Simulation summary

ZrHfCN (P4/mmm, No. 123) by SevenNet-0 (machine-learned potential) -> lowest optical phonon frequency at Γ (imaginary shown as negative) 130.8 1/cm
SrAg5 (P6/mmm) by r2SCAN -> formation enthalpy -0.18 eV per atom
Rb5Sc3Sb2Se10 (C2/m) by r²SCAN+rVV10 -> crystallographic density Dx 4.66 g cm⁻³, ΔE vs. competing phases 21 meV atom⁻¹, cohesive energy 3.90 eV per atom
antifluorite lithium selenide by r2SCAN -> average volume per atom 17.9 Å3/atom [experiment: volume 18.05 Å³/atom (diffraction)]